crystal, symmetry, system, theory, result, experiment
Zr₂SnC MAX phase, -, -, vdW-DF2, c33 203 GPa; c44 71.4 GPa; c66 66.7 GPa, -
half-Heusler ErPdSb, -, -, vdW-DF3-opt2, c33 154 GPa; c44 50.6 GPa; c66 50.6 GPa, -
orthorhombic calcium platinum oxide CaPtO₃, Cmcm, -, revPBE, c33 278 GPa; c44 54.2 GPa; c66 61.5 GPa, -
trigonal MgP₂O₆, P3̄1m, constrained to the MgAs₂O₆ lattice, PBEsol, c33 142.6 GPa; c44 42.49 GPa; ν (Hill average) 0.164; isotropic aggregate VP 7.433 km s⁻¹; polycrystalline transverse sound velocity 4.713 km s⁻¹; Debye temperature (elastic) 714.1 K, -
hexagonal intermetallic MnNbAl, P6₃/mmc, -, PBEsol, c33 282.6 GPa; c44 45.21 GPa; largest on-site spin moment 2.397 μ_B; ν (Hill average) 0.317; isotropic aggregate VP 5.962 km s⁻¹; polycrystalline transverse sound velocity 3.089 km s⁻¹, -
trigonal Ge₃C, P3̄m1, -, GFN1-xTB (tight binding), c33 201.3 GPa; c44 35.31 GPa; ν (Hill average) 0.348; empirically predicted hardness HV 4.854 GPa; isotropic aggregate VP 5.189 km s⁻¹; polycrystalline transverse sound velocity 2.502 km s⁻¹, -
hexagonal close-packed Mg, -, -, vdW-DF-cx, c33 62.1 GPa; c44 17.9 GPa; c66 16.6 GPa, "C33 = 61.6 GPa (single crystal, 298 K), C44 = 16.39 GPa (single crystal, 298 K, adiabatic, ultrasonic pulse), C66 = 16.8 GPa ((C11-C12)/2 from experimental constants quoted from the AIP Handbook)"
tetragonal intermetallic W₃Ru₄Ti, I4/mmm, -, r2SCAN, c33 425.2 GPa; c44 106.5 GPa; ν (Hill average) 0.338; isotropic aggregate VP 5.534 km s⁻¹; polycrystalline transverse sound velocity 2.739 km s⁻¹; Debye temperature (elastic) 373.0 K, -
tetragonal beryllium sulfide BeS, P4₂/mnm, -, PBEsol, c33 193.9 GPa; c44 53.71 GPa; ν (Hill average) 0.282; isotropic aggregate VP 8.069 km s⁻¹; polycrystalline transverse sound velocity 4.445 km s⁻¹; Debye temperature (elastic) 600.0 K, -
wurtzite ZnS, P6₃mc, -, HSE06+D3, c33 154 GPa; c44 28.5 GPa; c66 33.4 GPa, "C33 = 140 GPa (single crystal, ultrasonic), C44 = 28.6 GPa, C66 = 32.4 GPa"
barringerite (Fe₂P), -, -, r²SCAN+D4, c33 351 GPa; c44 132 GPa; c66 118 GPa, -
γ-CuBr, F-43m, -, PBEsol, c33 64.2 GPa; c44 19.0 GPa; c66 19.0 GPa, C44 = 14.7 GPa
tetragonal Mg₂TiNbIr₂Zn₂, P4̄m2, -, PBEsol, c33 195.0 GPa; c44 84.48 GPa; ν (Hill average) 0.346; isotropic aggregate VP 4.868 km s⁻¹; polycrystalline transverse sound velocity 2.363 km s⁻¹; Debye temperature (elastic) 319.3 K, -
Sr(NO3)2, Pa-3, -, r²SCAN0, c33 48.1 GPa; c44 19.0 GPa; c66 19.0 GPa, "C44 = 14.6 GPa (single crystal, 293 K, ultrasonic)"
trigonal cesium indium scandium sulfide Cs₂InScS₄, P3̄m1, -, LDA, c33 109.4 GPa; c44 28.34 GPa; ν (Hill average) 0.278; isotropic aggregate VP 4.456 km s⁻¹; polycrystalline transverse sound velocity 2.472 km s⁻¹; Debye temperature (elastic) 281.8 K, -
hexagonal intermetallic NbIrCo, P6₃/mmc, -, PBEsol, c33 536.0 GPa; c44 107.1 GPa; ν (Hill average) 0.309; isotropic aggregate VP 5.724 km s⁻¹; polycrystalline transverse sound velocity 3.008 km s⁻¹; Debye temperature (elastic) 419.2 K, -